Simulation summary

When BaBiO$_2$Cl [Cmcm] is calculated with DFT-r2SCAN, the nearest-neighbour bond length d(Bi–O) is 2.19 Å, the nearest-neighbour bond length d(Ba–O) is 2.66 Å and the nearest-neighbour bond length d(Ba–Cl) is 3.31 Å.
When RbKVSe$_2$S [C2/m] is calculated with r2SCAN+rVV10, the number of 4p electrons per selenium atom in filled states is 4.9, the occupied Se 4p band center relative to the valence band maximum is -2.18 eV, the number of 3p electrons per sulfur atom in filled states is 4.7 and the occupied S 3p band center relative to the valence band maximum is -3.40 eV.
We ran r2SCAN shifted to the HSE06 gap on Pb$_3$Si$_2$O$_7$ [R-3c] and found that its direct optical absorption onset E$_{onset}$ at 1 μm⁻¹ is 4.04 eV, its calculated absorption onset energy minus bandgap is 0.32 eV, its direct optical absorption onset E$_{onset}$ at 10 μm⁻¹ is 4.49 eV, its direct optical absorption coefficient α at λ = 589 nm is 0.00 per μm and its ideal PCE at 0.5 μm absorber thickness (direct transitions only) is 0.0 %.
When Vac$_\text{Co}^{×}$ in V$_3$Co [Pm-3n] (Co-rich limit) is calculated with DFT-r2SCAN, the formation energy without structural relaxation is 3.87 eV and the Δμ$_{tot}$ is 0.0 μB.
When Ba4MnSn3O12 [Im-3m] is calculated with DFT-HSE06, the magnitude of the largest Mn magnetic moment within atomic spheres is 2.75 μB.
When ZnCo$_4$S$_8$ [F-43m] is calculated with DFT-r2SCAN, the lightness (L*) is 69, the a* coordinate in CIELAB color space is -2, the yellowness (b*) is -1 and the CIELAB chroma is 3.
When electron transport in ZnMo$_2$O$_7$ [P2$_1$] is calculated with r2SCAN + spin-orbit coupling (remark: The electrons are so heavy that they may hop rather than move in bands, which the calculation assumes), the S (900 K, doping 1e+18 cm⁻³) is -860 uV/K, the S (900 K, doping 1e+19 cm⁻³) is -662 uV/K, the S (900 K, doping 1e+20 cm⁻³) is -463 uV/K and the S (900 K, doping 1e+21 cm⁻³) is -265 uV/K.
We ran the RPA on formation and cohesion (on r2SCAN's orbitals) on CaSbO2I [Cmcm] and found that its E$_{coh}$ (RPA) is 4.12 eV/atom and its formation energy from exact exchange plus RPA correlation (EXX+RPA) is -2.05 eV/atom.
We ran DFT-r2SCAN on BaGe(BO$_3$)$_2$ [R-3] (for T = 600 K) and found that its a-axis phonon thermal conductivity κ$_{ph}$ is 4.1 W/(m K), its LTC along the b-axis is 4.1 W/(m K) and its lattice thermal conductivity along [001] is 1.6 W/(m K).
We ran HISS on La$_2$Al$_3$Si [Pmm2] and found that its V/N is 24 Å^3/atom.
When BaThZr2ON4 [P4/mmm] is calculated with DFT-r2SCAN, the B$_0$ is 170 GPa.
We ran r2SCAN+rVV10 on Hg$_2$Sn$_3$Se$_8$ [C2/m] and found that its ρ$_{calc}$ is 6.72 g/cm^3, its E$_{hull}$ (compound itself excluded from the hull) is 30 meV per atom and its cohesive energy per atom is 2.93 eV/atom.
We ran r2SCAN + spin-orbit coupling on Nb$_3$CoN [Cmcm] and found that its MAE per unit volume is 0.54 MJ/m³ and its E$_{MAE}$ is 0.23 meV per magnetic atom.
We ran DFT-r2SCAN on CuNiGeS4 [Imma] and found that its nearest-neighbour bond length d(Cu–S) is 2.25 Å, its nearest-neighbour bond length d(Ni–S) is 2.30 Å and its nearest-neighbour bond length d(Ge–S) is 2.36 Å.
When Cu$_6$TaVTe$_8$ [P-4m2] is calculated with r2SCAN+rVV10 and r2SCAN, the electron–LO-phonon coupling constant α$_e$ is 0.176, the binding energy of the electron polaron is 2.6 meV, the electron polaron mass is 1.3 m₀, the hole polaron coupling constant (Froehlich alpha) is 0.109, the h⁺ polaron binding energy is 1.6 meV and the hole-polaron mass m$_{pol}$ is 0.52 m₀.
When Sn5Se4 [P21/c] (at 300 K) is calculated with r2SCAN+rVV10, the a-axis phonon thermal conductivity κ$_{ph}$ is 0.51 W/(m K), the LTC along the b-axis is 0.52 W/(m K) and the lattice thermal conductivity along [001] is 0.55 W/(m K).
When BaZnAuGa$_2$ [Imm2] is calculated with DFT-PBEsol, the wavenumber of the lowest-lying optical phonon at the Brillouin zone centre (negative if imaginary) is 58.92 1/cm, the electron-phonon coupling constant λ is 0.592 and the electronic mean free path at T = 300 K is 5.831 nm.
When YNbO4 (C2/c) is measured, the optical gap is 4.3 eV (luminescence excitation spectrum). When YNbO$_4$ [P2/c] is calculated with DFT-PBEsol, the calculated energy band gap is 3.4 eV.
We ran DFT-r2SCAN on a (20-21)-oriented surface of LuNiAl [P-62m] (non-spin-polarized) and found that its γ$_{surf}$ is 1.6 J m⁻².
We ran r2SCAN+rVV10 on La$_2$RhTe [R-3m] and found that its B$_0$ is 66 GPa.
When RbGe (P-43n) is measured, the volume is 35.92 Å³/atom (296 K, diffraction). We ran DFT-r2SCAN on RbGe [P-43n] and found that its V/N is 36 Å^3/atom.
When BaLa$_3$Ir [C2/m] is calculated with DFT-r2SCAN (remark: metallic, and in good metals electrons carry most of the heat), the bulk/shear modulus ratio is 1.65, the longitudinal speed of sound is 2.48 km/s, the transverse sound velocity is 1.43 km/s, the average acoustic velocity is 1.59 km/s, the Debye temp. is 138 K and the minimum lattice thermal conductivity is 0.25 W/(m K).
When SrCdMn2F8 [Cmmm] is calculated with r2SCAN+U, the hole effective mass along a is 1.4 m₀.
When Li$_4$CrNbW$_2$O$_{12}$ [P1] is calculated with r2SCAN+U, the maximum sphere-projected spin moment is 2.39 μB.